Computed values

r2SCAN+U+rVV10 run on WOCl3 (tungsten oxytrichloride) (space group #5) finished: calculated E_gap = 1.04 eV
DFT-PBEsol run on Th5Bi3Sb (space group #193) finished: mean linear thermal expansion coefficient at room temperature (full QHA, PBEsol) = 10.9 10⁻⁶/K, proportion of the expansion from γ > 0 modes offset by γ < 0 modes at room temperature in PBEsol = 0.0 %, mean linear CTE mismatch vs 8 × 10⁻⁶/K (300–1000 K, PBEsol) = 2.6 10⁻⁶/K
DFT-PBE run on hexagonal close-packed calcium, started as hcp finished: density of electronic states g(E) within roughly 0.2 eV on either side of the Fermi level = 1.235 states/eV per atom, mean carrier speed at the Fermi energy = 3.296 10⁵ m/s, Drude plasma energy ħω_p averaged over directions = 3.216 eV, Drude plasma frequency for light polarized in the basal plane = 2.893 eV, free-carrier plasma energy in the c direction = 3.781 eV, direction-averaged resistivity scaling figure of merit (ρ0λ) = 21.77 10⁻¹⁶ Ω m²
MACE-MPA-0 (machine-learned potential) run on hcp zinc, +3.6% uniaxial strain along [11-20] finished: average volume per atom = 15.1 A^3/atom; vs expt.: unstrained Zn (P63/mmc): volume 15.21 Å³/atom (diffraction)
DFT-PBEsol run on SrPd2Si2 (space group #129) finished: ρ_calc = 6.56 g/cm3, density of states at the Fermi level = 0.46 per eV per atom
DFT-HSE06 run on Al3O3(BO3) (space group #176) finished: calculated minimum direct band gap = 6.70 eV, ρ_calc = 3.46 g/cm3, E_hull (compound itself excluded from the hull) = 58 meV/atom
PET-OMAD-S (machine-learned potential) run on B2 AuZn (space group Pm-3m) finished: bulk modulus K = 130 GPa; vs expt.: bulk modulus 138.4 GPa (single crystal, from measured elastic constants)
DFT-PBE run on hcp magnesium metal (space group #194) finished: average volume per atom = 22.8 A^3/atom; vs expt.: volume 23.79 Å³/atom (diffraction)
r2SCAN+rVV10 run on Cs2MoO2S2 (space group C2/c) finished: ε(0) = 6.0
r2SCAN+U run on RbNaNiF6 (space group #216) finished: ΔEf = -2.32 eV/atom
PBE0 run on Li2Mg(CO3)2 (space group R-3) finished: calculated E_gap = 7.43 eV
r2SCAN+rVV10 run on LiBa2Ag3S4 (space group #8) finished: ΔEf = -1.25 eV/atom